Formula & Space group & Method & Result & observed \\
\hline
YTaO4 & I41/amd & PET-OMAD-S (machine-learned potential) & lowest optical phonon frequency at Γ (imaginary shown as negative) 75.35 cm^-1; direction-averaged CLTE at room temperature 4.259 ppm/°C; Grüneisen coefficient at a temperature of 300 K 0.763; molar heat capacity at constant pressure and 300 K 117.36 J/(mol K); entropy at 298.15 K 141.48 J/(mol K) & YTaO4 (C2/c): linear thermal expansion coefficient 10 10⁻⁶/K (polycrystal, 298 to 1673 K, push-rod dilatometry); YTaO4 (M' monoclinic, P2/c): standard entropy 115.6 J/(mol K) (powder, 298 K, cryogenic heat capacity measurements) \\
inverse perovskite Ti$_{3}$InC & - & PET-OMAD-S (machine-learned potential) & lowest optical phonon frequency at Γ (imaginary shown as negative) 163.4 cm^-1; direction-averaged CLTE at room temperature 7.508 ppm/°C; Grüneisen coefficient at a temperature of 300 K 1.405; molar heat capacity at constant pressure and 300 K 105.90 J/(mol K); entropy at 298.15 K 121.55 J/(mol K) & - \\
LiGaSe$_{2}$ & I$\bar{4}$2d & GGA-PBEsol & lowest optical phonon frequency at Γ (imaginary shown as negative) 66.58 cm^-1; one-third of the trace of the high-frequency dielectric tensor 5.986; direction-averaged CLTE at room temperature 9.829 ppm/°C; Grüneisen coefficient at a temperature of 300 K 0.692; molar heat capacity at constant pressure and 300 K 91.68 J/(mol K); entropy at 298.15 K 132.00 J/(mol K) & LiGaSe2 (Pna21): heat capacity 96.2 J/(mol K) (295 K, calorimetry) \\
cubic BaF2 & Fm-3m & GGA-PBEsol & lowest optical phonon frequency at Γ (imaginary shown as negative) 182.9 cm^-1; direction-averaged CLTE at room temperature 18.37 ppm/°C; Grüneisen coefficient at a temperature of 300 K 1.722; molar heat capacity at constant pressure and 300 K 71.73 J/(mol K); entropy at 298.15 K 95.58 J/(mol K) & Grüneisen parameter 1.8, heat capacity 71.1 J/(mol K) (300.7 K), standard entropy 96.4 J/(mol K) (298 K) \\
AuCu$_{2}$ & Fd$\bar{3}$m & PET-OMAD-S (machine-learned potential) & lowest optical phonon frequency at Γ (imaginary shown as negative) 49.15 cm^-1; direction-averaged CLTE at room temperature 18.44 ppm/°C; Grüneisen coefficient at a temperature of 300 K 2.937; molar heat capacity at constant pressure and 300 K 74.85 J/(mol K); entropy at 298.15 K 118.50 J/(mol K) & - \\
anatase-type ZrO$_{2}$ & - & GGA-PBEsol & lowest optical phonon frequency at Γ (imaginary shown as negative) 128.2 cm^-1; direction-averaged CLTE at room temperature 1.190 ppm/°C; Grüneisen coefficient at a temperature of 300 K 0.290; molar heat capacity at constant pressure and 300 K 57.48 J/(mol K); entropy at 298.15 K 57.54 J/(mol K) & ZrO2 (monoclinic, P21/c): heat capacity 13.43 cal/(mol K) (298 K); ZrO2 (phase not stated): linear thermal expansion coefficient 10 10⁻⁶/K (293 to 1273 K), standard entropy 12.03 cal/(mol K) (298 K) \\
delafossite LaCuO$_{2}$ & - & GGA-PBEsol & lowest optical phonon frequency at Γ (imaginary shown as negative) 112.8 cm^-1; Grüneisen coefficient at a temperature of 300 K 0.426; molar heat capacity at constant pressure and 300 K 84.08 J/(mol K); entropy at 298.15 K 110.40 J/(mol K) & - \\
rutile IrO$_{2}$ & - & PET-OMAD-S (machine-learned potential) & lowest optical phonon frequency at Γ (imaginary shown as negative) 170.1 cm^-1; direction-averaged CLTE at room temperature 2.450 ppm/°C; Grüneisen coefficient at a temperature of 300 K 0.758; molar heat capacity at constant pressure and 300 K 51.90 J/(mol K); entropy at 298.15 K 49.50 J/(mol K) & linear thermal expansion coefficient 1.7 10⁻⁶/K (along c, 300 K), heat capacity 57.3 J/(mol K) (298 K), standard entropy 51 J/(mol K) (tetragonal, 298 K) \\